DFT results

## tetragonal BaCo2Pb2 (I4/mmm, tetragonal)
PET-OMat-S (machine-learned potential) results
volume per atom: 24.8 Å3/atom

## orthorhombic HfZr2Ni3Al3 (Amm2, orthorhombic)
r2SCAN results
volume per atom: 15.7 Å3/atom

## rhombohedral Ca2Ni3Sn (R-3m, rhombohedral)
PBEsol results
volume per atom: 17.2 Å3/atom

## CaNi6Sb4 (P-6m2)
r2SCAN results
volume per atom: 16.4 Å3/atom

## monoclinic C10H20N2O8 (Pc, monoclinic)
r2SCAN+rVV10 results
volume per atom: 7.8 Å3/atom

## cubic Cs2SrCaBr6 (Fm-3m, cubic)
MACE-MPA-0 (machine-learned potential) results
volume per atom: 40.8 Å3/atom

## Cs6AuH4 (Cmcm)
r2SCAN+rVV10 results
volume per atom: 35.2 Å3/atom

## tetragonal CaRuSb (P4/nmm, tetragonal)
r2SCAN results
volume per atom: 22.9 Å3/atom

## monoclinic Tl2CaPbBr6 (P21/c, monoclinic)
r2SCAN+rVV10 results
volume per atom: 33.5 Å3/atom

## monoclinic Au2AgNiIn2 (C2, monoclinic), +1% (010) biaxial strain
PBEsol results
volume per atom: 18.0 Å3/atom

## rhombohedral Nd2Fe15Co2 (R-3m, rhombohedral)
r2SCAN results
volume per atom: 14.1 Å3/atom

## Ti3ReNi2 (P4/mmm), +1.5% uniaxial strain along [100]
HSE06 results
volume per atom: 14.0 Å3/atom

## Ir2ZnSi (P4/mmm)
r2SCAN results
volume per atom: 13.3 Å3/atom

## trigonal WSSe (P-3m1, trigonal)
GFN1-xTB (tight binding) results
volume per atom: 17.9 Å3/atom

## rhombohedral InGaN2 (R-3m, rhombohedral)
GFN1-xTB (tight binding) results
volume per atom: 12.6 Å3/atom

## Ti6FeSb2 (P-62m)
r2SCAN results
volume per atom: 17.4 Å3/atom

## trigonal Pr2Pd12As7 (P-3, trigonal)
r2SCAN results
volume per atom: 17.2 Å3/atom

## orthorhombic La3Co2Sn7 (Cmmm, orthorhombic)
r2SCAN results
volume per atom: 24.7 Å3/atom
measured: volume = 24.28 Å³/atom (diffraction)

## cubic barium difluoride (Fm-3m, cubic), initially fluorite-type
LDA results
volume per atom: 18.5 Å3/atom
measured: volume = 19.86 Å³/atom (diffraction)

## monoclinic Ba2SrCaSe3S (C2/m, monoclinic), 50% unlike-species pairs, C2/m ordering
HSE06 results
volume per atom: 31.6 Å3/atom

## tetragonal Cs2KYBr6 (I4/mmm, tetragonal)
PBEsol results
volume per atom: 39.4 Å3/atom

## K2CuBr (Cmcm)
B3LYP results
volume per atom: 38.2 Å3/atom

## monoclinic PtFe5 (C2/m, monoclinic), magnetic ordering: ferromagnetic
r2SCAN results
volume per atom: 12.5 Å3/atom

## Rb5NdO4 (Pmmn)
r2SCAN+rVV10 results
volume per atom: 25.5 Å3/atom